| Compound | Symmetry | Case | Theory | Remark | Result | experiment |
|---|---|---|---|---|---|---|
| BaAg2GeSe2S2 | C2 | - | r2SCAN+rVV10 | - | computed bandgap 0.66 eV | - |
| PtAu2Ag4 | Cmmm | - | MS1 | - | enthalpy of formation 0.02 eV atom⁻¹ | - |
| LaIr2P2 | P4/nmm | - | DFT (r2SCAN) | metallic, and in good metals electrons carry most of the heat | bulk-to-shear modulus ratio 2.04; longitudinal wave velocity 5.18 km/s; shear-wave speed c_s 2.82 km/s; v_m 3.15 km/s; Θ_D 365 K; minimal lattice thermal conductivity (k_min) 0.91 W m-1 K-1 | - |
| Y3As2Bi | P-3m1 | (10-10) surface, 7.2 Å film | hybrid DFT (HSE06) | - | computed bandgap 0.59 eV | - |
| HfMoMn | Imma | - | DFT (r2SCAN) | - | maximum atomic magnetic moment μ_max 2.53 μ_B; volume magnetization μ_0M 0.00 T; unsigned degree of spin polarisation at E_F 0.00 %; min(E_non-FM) − E_FM -64 meV per magnetic atom | - |
| C5H3N3O5 | Pna21 | - | r2SCAN + spin-orbit coupling | - | spin splitting of the valence band 0.00 meV; spin splitting of the conduction band 0.00 meV | - |
| C16H15ClN2OS | P-1 | - | hybrid DFT (HSE06) | - | computed smallest direct gap 3.44 eV; computed band-gap energy (incl. SOC) 3.44 eV | - |
| Ba4Sr3Mg | P4/mmm | - | DFT (r2SCAN) | - | average volume per atom 57.3 Å^3/atom | - |
| calcium orthostannate (Ca2SnO4) | Pbca | temperature: 300 | Boltzmann equation in PET-MAD, on a structure that the potential relaxed and DFT didn't | - | proportion of lattice thermal conductivity due to interband phonon tunnelling at 300 K (Boltzmann transport, machine-learned interatomic potential) 9.76 %; relative contribution of four-phonon processes to the scattering of heat-carrying modes at 300 K, from the Boltzmann transport equation with a machine-learned potential 6.0 %; phonon MFP at 50% of cumulative κ_L at 300 K from the Boltzmann transport equation with an MLIP 30.0 nm; BTE-calculated a-axis lattice thermal conductivity κ_L at T = 300 K using a machine learning potential (MLP) 6.48 W m-1 K-1; bb component of the lattice thermal conductivity tensor at 300 K (BTE with MLIP force constants) 6.11 W m-1 K-1; κ_L along c at 300 K (MLIP-BTE) 5.90 W m-1 K-1 | - |
| Ba4PtAu | P4/mmm | - | DFT (r2SCAN) | - | reflectance trough wavelength 480 nm; reflectance at the dip minimum 11 % | - |
| Ca2Co2GeN | Immm | - | DFT (r2SCAN) | - | d ln M/d ln V 2.55; bulk modulus 77.1 GPa | - |
| Cu(110)/BaSiN2(010), fit 2 | - | - | r2SCAN+rVV10 | - | shortest distance across the interface 1.91 Å; dipole-induced potential shift at the interface 3.83 eV | - |
| VAu | C2/m | - | DFT (r2SCAN) | - | V 3d electron count per atom (filled states) 3.9; centroid of the occupied V 3d PDOS (E_F = 0) -1.82 eV; Au 5d electron count per atom (filled states) 9.7; centroid of the occupied Au 5d PDOS (E_F = 0) -5.05 eV | - |
| Cs2YPu3O12 | C2/m | - | DFT (r2SCAN) | - | density of states effective mass for electrons 3.6 m0; N_c at 300 K 1.7e+20 cm^-3; spacing of the two lowest conduction bands in the spin channel of the CBM 0.06 eV; opposite-spin CB edge relative to the overall CB minimum 0.44 eV; effective mass (holes) 6.6 m0; valence-band density-of-states effective mass 5.5 m0 | - |
| Ta4AlC3 | P63/mmc | evaluated at temperature T = 600 K | DFT (r2SCAN) | - | median velocity of phonons carrying heat along the worst-conducting direction 1.4 km/s; median heat-carrier lifetime in the least thermally conductive direction 25 ps | - |
| Sr3ZrF10 | Cmcm | - | DFT (r2SCAN) | - | electric field gradient (EFG) V_zz at zirconium nuclei -7.82 ×10²¹ V/m²; η_Q(Zr) 0.94; magnitude of the Zr quadrupole coupling constant 33.3 MHz; position of the highest-frequency peak in the zirconium NQR spectrum 8.89 MHz | - |
| PbGa2Cl2F6 | P-3m1 | - | r2SCAN+rVV10 | - | VB1–VB2 splitting 0.00 eV | - |
| MnCuZn6 | P4/mmm | - | DFT (r2SCAN) | - | volume magnetization μ_0M 0.37 T; degree of spin polarisation at the Fermi energy -22 % | - |
| ordered CdTe0.25Se0.75 | R3m | - | r2SCAN+rVV10 | - | shear modulus μ 14.2 GPa; Young's modulus E 38.9 GPa; Poisson coefficient 0.37; density 5.66 g/cm³; bulk modulus 50.5 GPa; universal elastic anisotropy index 1.3 | - |
| Yb2(C3H2O6)3·6H2O | R32 | - | r2SCAN+rVV10 | - | ⟨V_Bader⟩(Yb) 11.4 Å3; ⟨V_Bader⟩(H) 1.6 Å3; ⟨V_Bader⟩(C) 4.7 Å3; ⟨V_Bader⟩(O) 15.5 Å3 | - |
| NiAlBO4 | Pnma | - | hybrid DFT (HSE06) | - | magnetic moment per atom 0.00 Bohr magnetons per atom | - |
| Y2SnF8 | C2/m | - | DFT (r2SCAN) | - | electron m* (∥ b) 1.3 m0; conduction-band effective mass at 32° from the normal to the (001) plane 1.3 m0; electron effective mass along an axis tilted 14 degrees from [10−1] 1.9 m0 | - |
| Mg3Ga2Cr12Se24 | I-4m2 | - | r2SCAN shifted to the HSE06 gap | - | long-wavelength refractive index 3.01; high-frequency relative permittivity 9.04; real refractive index (589 nm) 3.57; long-wavelength refractive-index anisotropy 0.010; birefringence Δn at 589 nm 0.077; E_onset (direct absorption, α = 1/μm) 1.41 eV | - |
| BiInTa2O8 | P-1 | holes | r2SCAN + spin-orbit coupling | The holes are so heavy that they may hop rather than move in bands, which the calculation assumes | thermoelectric power (TEP) at 300 K with doping of 1e+18 per cubic centimetre 746 μV/K; thermoelectric power (TEP) at 300 K with doping of 1e+19 per cubic centimetre 548 μV/K; thermoelectric power (TEP) at 300 K with doping of 1e+20 per cubic centimetre 349 μV/K; thermoelectric power (TEP) at 300 K with doping of 1e+21 per cubic centimetre 150 μV/K | - |
| AgBiZrS4 | Imma | - | r2SCAN + spin-orbit coupling | The undoped crystal's own electrons and holes change the coefficient by 10 μV/K or more up to 10¹⁸ per cm³ at 900 K, and the second set's often at heavier doping and lower temperature too. Those values hang on the gap, and on giving electrons and holes the same relaxation time. r2SCAN usually makes a gap too narrow. HSE06 gives these bands a gap of 1.32 eV | undoped conductivity σ divided by scattering time τ at 600 K 0.00092 ×10¹⁸ per Ω m s; undoped conductivity σ divided by scattering time τ at 900 K 0.032 ×10¹⁸ per Ω m s | - |
| EuAu2Ge2 | I4/mmm | - | DFT (r2SCAN) | - | magnetic moment per atom 0.00 Bohr magnetons per atom | - |
| CoGa3 | Pnma | - | DFT (r2SCAN) | - | enthalpy of formation -0.13 eV atom⁻¹ | CoGa3 (P42/mnm): formation enthalpy = -118 kJ/mol, or -0.305 eV per atom (by high-temperature direct synthesis calorimetry) |
| CaNi2InZn2 | P-3m1 | - | DFT (LDA) | doubtful: it includes the strain energy of another functional's geometry | enthalpy of formation -0.20 eV atom⁻¹ | - |
| AcAl2AmO6 | P42/ncm | - | DFT (r2SCAN) | - | Al 3p electron count per atom (filled states) 0.6; DOS-weighted average of E − E_VBM over occupied Al 3p states -5.56 eV; Ac 6d electron count per atom (filled states) 1.1; DOS-weighted average of E − E_VBM over occupied Ac 6d states -4.35 eV; Ac 5f electron count per atom (filled states) 0.5; DOS-weighted average of E − E_VBM over occupied Ac 5f states -3.97 eV | - |
| NaTl2CuF8 | P-1 | - | r2SCAN+U | - | average volume per atom 13.8 Å^3/atom | - |
| Zr4Rh7Ge6 | Im-3m | - | DFT (r2SCAN) | - | phonon cutoff energy 36 meV | - |
| scheelite-type SrZnF4 | - | (100) in-plane biaxial strain of +1.5% | DFT-PBEsol | - | average volume per atom 14.5 Å^3/atom | unstrained SrZnF4 (I41/a): volume = 14.42 Å³/atom (diffraction) |